First-principles data

Formula, Space group, Case, Method, Remark, Heat of formation [eV/atom], experiment
Al3SbC3, "R-3m, No. 166", chemically disordered alloy, DFT-r2SCAN, "The cell didn't keep the structure that is given, since its atoms moved up to 1.8 Å from their sites and it was strained by 5%, so its values are those of a distorted form", 0.26, -
FeTe2O5Cl, "P21/c, No. 14", -, r²SCAN+U+rVV10, -, -1.27, -
LiCaP, "P63/mmc, No. 194", -, DFT (LDA), -, -1.09, -
BaAuAl2Sn, "I4mm, No. 107", -, DFT-r2SCAN, -, -0.59, -
Sr2BiTaO6, "Fm-3m, No. 225", -, MACE-MPA-0 (machine-learned potential), -, -2.59, -
MgPt2Al5, Immm, -, DFT-r2SCAN, -, -0.67, -
C10H22Cl2CuN2, "C2, No. 5", -, r²SCAN+rVV10, -, -0.22, -
Y4SnAsSe2, P2/m, -, r²SCAN+rVV10, -, -1.73, -
TiRuRhAl, "F-43m, No. 216", -, MS2, -, -1.02, -
Cs5SbS4F2, "Amm2, No. 38", -, r²SCAN+rVV10, -, -1.66, -
K2N3I, "P4/mbm, No. 127", -, DFT-PBEsol, -, -0.70, -
Co2Al5, "C2/m, No. 12", -, DFT-HSE06, -, -0.16, Co2Al5 (P63/mmc): formation enthalpy -70 kcal/mol (298 K)
SbF3, "Ama2, No. 40", -, PBE0, -, -2.39, "formation enthalpy -915.5 kJ/mol, or -2.372 eV/atom (orthorhombic, 298 K)"
ordered Hg0.5Cd0.5Te, "R3m, No. 160", -, vdW-DF3-opt2, -, -0.22, -
SrOsF6, "R-3, No. 148", -, SevenNet-l3i5 (machine-learned potential), -, -2.57, -
ordered Mg0.5Hg0.5S, "I-42d, No. 122", -, GAM, -, -0.51, -
Mo2TaV3C4, "P-3m1, No. 164", -, DFT-HSE06, -, -0.33, -
rock-salt TiN, -, -, DFT-r2SCAN, -, -1.95, formation enthalpy -338.1 kJ/mol (298 K)
VNiAs, "Pnma, No. 62", -, DFT-r2SCAN, -, -0.50, -